Calculated properties

Formula	Space group	System	Theory	Remark	Result	experiment
cubic HfC(100)/rhombohedral BaSnF₆(101̄0) junction	-	-	r2SCAN+rVV10	-	d_min (film–substrate) 2.10 Å; interfacial dipole -0.112 eV	-
Zn₄BeS₅	I4̄m2	hole carriers	HSE06+SOC	-	thermoelectric power (TEP) at 300 K with doping of 1e+18 per cubic centimetre 528 μV K⁻¹; thermoelectric power (TEP) at 300 K with doping of 1e+19 per cubic centimetre 334 μV K⁻¹; thermoelectric power (TEP) at 300 K with doping of 1e+20 per cubic centimetre 162 μV K⁻¹; thermoelectric power (TEP) at 300 K with doping of 1e+21 per cubic centimetre 44 μV K⁻¹	-
Nb₂FePtSn₂	I4̄2d	-	r2SCAN meta-GGA	-	energy separation between the two highest valence bands 0.00 eV	-
Ga2Al4P5As	P3m1	-	r2SCAN+D3(BJ)	-	theoretical lowest direct bandgap 2.186 eV	-
MnFe₆Sn	Cmmm	-	r2SCAN meta-GGA	-	maximum local moment m_max 3.54 μ_B; μ_0M_s 2.17 T; magnitude of the spin polarization at the Fermi level 46 %; energy of the lowest non-ferromagnetic order relative to the ferromagnetic state 5 meV per magnetic atom	-
GaGeAsSe	P3m1	hole carriers	r2SCAN+SOC	The undoped crystal's own electrons and holes change the coefficient by 10 μV/K or more up to 10¹⁸ per cm³ at 900 K, and the second set's often at heavier doping and lower temperature too. Those values hang on the gap, and on giving electrons and holes the same relaxation time. r2SCAN usually makes a gap too narrow. HSE06 gives these bands a gap of 1.10 eV	thermoelectric power (TEP) at 900 K with doping of 1e+18 per cubic centimetre 265 μV K⁻¹; thermoelectric power (TEP) at 900 K with doping of 1e+19 per cubic centimetre 344 μV K⁻¹; thermoelectric power (TEP) at 900 K with doping of 1e+20 per cubic centimetre 168 μV K⁻¹	-
Mn₃GeO₆	R3	-	r2SCAN+U	-	average Bader charge of Mn 1.71 e; average Bader charge of Ge 2.51 e; average Bader charge of O -1.27 e	-
Zn₃BeSe₄	P4̄3m	(110)-oriented surface, Se-terminated, with 2 Zn beneath, from the bulk band edges	HSE06 hybrid DFT	-	surface electron affinity χ 3.3 eV	-
Co3NiSi8	Pm-3m	-	r2SCAN meta-GGA	-	directionally averaged linear thermal expansion coefficient αL at 100 K 2.7 ppm/°C; directionally averaged linear thermal expansion coefficient αL at 200 K 6.6 ppm/°C; directionally averaged linear thermal expansion coefficient αL at 300 K 8.1 ppm/°C; directionally averaged linear thermal expansion coefficient αL at 400 K 8.8 ppm/°C; directionally averaged linear thermal expansion coefficient αL at 500 K 9.2 ppm/°C; directionally averaged linear thermal expansion coefficient αL at 700 K 9.5 ppm/°C	-
SrMg2WN4	Pmn21	-	r2SCAN meta-GGA	-	average Bader charge of Sr 1.51 e; average Bader charge of Mg 1.70 e; average Bader charge of W 2.43 e; average Bader charge of N -1.83 e	-
SrMn₂Ge	P6₃/mmc	-	r2SCAN meta-GGA	-	maximum local moment m_max 3.69 μ_B; μ_0M_s 0.00 T; magnitude of the spin polarization at the Fermi level 0.00 %; energy of the lowest non-ferromagnetic order relative to the ferromagnetic state -172 meV per magnetic atom	-
Ag₅NpCl₁₂	P1̄	-	r2SCAN+rVV10	-	average atomic basin volume of silver from Bader analysis 17.8 Å3; average atomic basin volume of neptunium from Bader analysis 18.1 Å3; average atomic basin volume of chlorine from Bader analysis 27.9 Å3	-
Cs₄ZrTe₄	P4₂/nmc	-	r2SCAN+rVV10	-	band center ε_5p − E_VBM of occupied Te states -0.90 eV	-
zinc cyanamide (ZnCN₂)	R3̄m	-	r2SCAN meta-GGA	-	V/N 11 Å³ per atom	ZnCN2 (I-42d): volume = 13.16 Å³/atom (293 K, diffraction)
ZrTiS₆	Pm	-	r2SCAN+rVV10	-	electron effective mass along b 0.44 m_e; electron mass 5° off the a-axis 1.8 m_e; effective electron mass at 5° to the ab-plane normal 5.8 m_e	-
Zr₅Co₄Zn	P4/mmm	-	r2SCAN meta-GGA	-	Fermi-level DOS projected onto Zr 4d orbitals (per eV per Zr atom) 0.58; Fermi-level DOS projected onto Co 3d orbitals (per eV per Co atom) 0.17; Fermi-level DOS projected onto Zn 3d orbitals (per eV per Zn atom) 0.010	-